r²SCAN gives Cu₂PS₄ (I4̄2m) a field gradient Vzz (Cu) of -1.81 ×10²¹ V/m², a field gradient's asymmetry (Cu) of 0.00, a quadrupole coupling size (Cu) of 9.61 MHz, a highest NQR line (Cu) of 4.80 MHz, a field gradient Vzz (P) of -0.03 ×10²¹ V/m² and a field gradient Vzz (S) of 16.3 ×10²¹ V/m².

PBEsol gives Lu₂O₂HF (R3m) a volume of 12.0 Å³ per atom.

r²SCAN gives K2PdCl4 (P4/mmm) an elastic constant C33 of 26.39 GPa, an elastic constant C44 of 8.23 GPa, a Poisson's ratio (Hill average) of 0.252, a longitudinal speed of sound in a polycrystal of 3.225 km/s, a transverse speed of sound in a polycrystal of 1.857 km/s and an elastic Debye temperature of 199.7 K.

HSE06 gives TaAuAl (P6̄2m) (remark: doubtful: it includes the strain energy of another functional's geometry) a formation energy of -0.11 eV per atom.

DD-RSH-CAM predicts that V_{O} in CaY₂O₄ (Cmcm) (crystallographic site 4c, frac. coords. [0, 0.47, 0.25]) (remark: further charges may be stable) has a transition level above valence band (+2/+1) of 3.99 eV, a transition level below conduction band (+2/+1) of 2.19 eV, a transition level above valence band (+1/0) of 5.28 eV and a transition level below conduction band (+1/0) of 0.90 eV.

HSE06 gives Se_{In} in ScInSe₂ (R3m) a transition level above valence band (0/-1) of 0.00 eV and a transition level below conduction band (0/-1) of 0.40 eV.

HSE06 gives the Si_{In}-V_{Ga} associate in CuAu-type InGaAs₂ (alloy in an ordered configuration) (remark: Si_In–v_Ga can rearrange into a lower defect; v_Ga can rearrange into a lower defect) a binding energy (positive if they attract) (Si_In(+1) + v_Ga(-2) → Si_In–v_Ga(-1)) of 0.65 eV and a binding energy (positive if they attract) (Si_In(+1) + v_Ga(-3) → Si_In–v_Ga(-2)) of 0.84 eV.

r²SCAN predicts that Ca₃Hg₂In (P4/mmm) has a plasma frequency of 5.85 eV, a rms Fermi velocity of 8.77 ×10⁵ m/s, a resistivity times mean free path of 13.2 ×10⁻¹⁶ Ω m², a lowest plasma frequency of 5.21 eV, a highest plasma frequency of 6.15 eV and a resistivity times mean free path along best axis of 11.9 ×10⁻¹⁶ Ω m².

r²SCAN predicts that Ca2HfS4 (Cmmm) has a formation energy of -2.18 eV per atom.

PBEsol+DMFT at 600 K with a fixed double counting predicts that PdTe₄ (Pmna) has a magnetic ions' share of the states at the poorer edge of the gap by DMFT, taken as 0 if there is no gap or a wide band sets it of 0.00 %.

HSE06 with spin–orbit coupling gives electrons in AuO (C2/c) a Seebeck coefficient at 300 K (doping 1e+18 per cm³) of 57 μV/K, a Seebeck coefficient at 300 K (doping 1e+19 per cm³) of -25 μV/K, a Seebeck coefficient at 300 K (doping 1e+20 per cm³) of -184 μV/K and a Seebeck coefficient at 300 K (doping 1e+21 per cm³) of -44 μV/K.

r²SCAN+U gives ZnMn₂O₄ (I4₁/a) a shear modulus of 58.5 GPa, a Young's modulus of 158 GPa, a Poisson ratio of 0.35, a density of 5.30 g/cm³, a hydrostatic bulk modulus of 173 GPa and a universal anisotropy index of 1.0. As measured, ZnMn2O4 (I41/amd) has a bulk modulus of 197 GPa (powder, high-pressure X-ray diffraction). As measured, ZnMn2O4 (hetaerolite, I41/amd) has a density of 5.2 g/cm³.

r²SCAN predicts that the (010) facet of Sc₂Mo₃O₁₂ (Pbcn) (terminated by 4 O over Mo and 2 Mo, from the bulk band edges) has a surface ionization energy of 9.81 eV.

HSE06 predicts that RbB₅O₆(OH)₄·2H₂O (Aea2) has an electronic permittivity of 2.10, a refractive index of 1.45, a birefringence of 0.058, a reflectance below the gap of 0.034 and an electronic polarisability of 17.8 Å³ per formula unit.

r²SCAN gives La₆UO₁₂ (R3̄) (600 K) a lattice thermal conductivity of 2.4 W/(m K), an isotopically pure lattice thermal conductivity of 2.4 W/(m K), a lattice thermal conductivity in 100 nm grains of 2.0 W/(m K), a lattice thermal diffusivity of 1.0 mm²/s, an isochoric heat capacity of 2.37 MJ/(m³ K) and a heat capacity weighted anharmonic linewidth percent of frequency of 5.2.

r²SCAN predicts that HfCr2Al5 (I4/mmm) has a states at Fermi level with spin-orbit coupling of 0.41 per eV per atom and a cohesive energy with spin-orbit coupling of 4.15 eV/atom.

r²SCAN gives RhPt₃ (I4/mmm) a resistivity times mean free path along worst axis of 5.78 ×10⁻¹⁶ Ω m² and a spin polarisation of current of 3 %.

r²SCAN predicts that Ba₂Nb₂TeO₁₀ (Pbca) has a bulk over shear modulus of 1.81, a longitudinal sound speed of 5.09 km/s, a transverse sound speed of 2.87 km/s, a mean sound speed of 3.19 km/s, a Debye temperature of 385 K and a minimum lattice thermal conductivity of 0.99 W/(m K).

r²SCAN gives ZnIn4Ga (I422) a unscreened plasma energy of free electrons of 8.42 eV, a lowest plasmon of 11.51 eV, a plasmonic quality −ε1/ε2 at 633 nm of 2.3, a sunlight absorbed by an opaque piece of 10 %, a daylight through a 10 nm film of 12 % and a width of hyperbolic range of 0.00 eV.

MEAM (force field) predicts that MnNi₇ (Fm3̄m) ((001) biaxial strain, ε = -1.5%) has a lowest optical phonon at the zone centre (negative if imaginary) of 151.8 cm⁻¹.

mBEEF predicts that Sr₂RuRhO₆ (R3̄) has a largest spin moment on one atom of 1.841 μB.

r²SCAN+rVV10 gives I4/mmm Sr2TiO4(001) on P63/mmc MoSe2(0001) a work of separation of 0.435 J/m², a shortest distance across of 3.23 Å and an interface dipole of -0.670 eV.

r²SCAN gives CaLa₃Zn₂ (P4/mmm) a formation energy of -0.21 eV per atom.

r²SCAN gives Hg₂SnGeBi₃P (P1) a formation energy of 0.13 eV per atom.

r²SCAN+rVV10 with HSE06 band edges predicts that V_{N} in Cd(CH₄N₂S)₂(SCN)₂·2H₂O (P1̄) (2i site, fractional coordinates 0.31, 0.15, 0.08, in equilibrium with the competing phases the host would decompose into) has a formation energy with Fermi level at valence band top (charge +1) of -0.38 eV, a formation energy with Fermi level at valence band top (charge 0) of 2.03 eV, a formation energy with Fermi level at valence band top (charge -1) of 4.72 eV, a formation energy with Fermi level at valence band top (charge -2) of 8.02 eV and a formation energy with Fermi level at valence band top (charge -3) of 11.70 eV.

r²SCAN+U+rVV10 gives Cs2MgNiBr6 (R-3m) an energy above hull of 27 meV/atom and a density of 4.57 g/cm³.

r²SCAN gives IrPtB (P21/m) a volume of 12.8 Å³ per atom.

r²SCAN predicts that Ta₄Ru₅Co (C2/m) has a volume of 15.0 Å³ per atom.

HSE06 predicts that C14H14Cl2CuN2 (P-1) has a sizes of the largest moments within atomic spheres (Cu) of 0.67 μB.

r²SCAN+rVV10 gives Y₄SnTe₂S (Imma) a plasma frequency of 3.17 eV, a rms Fermi velocity of 5.28 ×10⁵ m/s, a resistivity times mean free path of 27.5 ×10⁻¹⁶ Ω m², a lowest plasma frequency of 2.89 eV, a highest plasma frequency of 3.35 eV and a resistivity times mean free path along best axis of 25.2 ×10⁻¹⁶ Ω m².

r²SCAN gives W2C (Pbcn) a resistivity at 300 K of 33.0 μΩ cm. When W2C (Pbcn) is measured, the resistivity is 76 μΩ cm (orthorhombic).

r²SCAN gives LaCo₄Ga (P6̄m2) a magnetisation of 0.71 T and a spin polarisation at Fermi level of -52 %.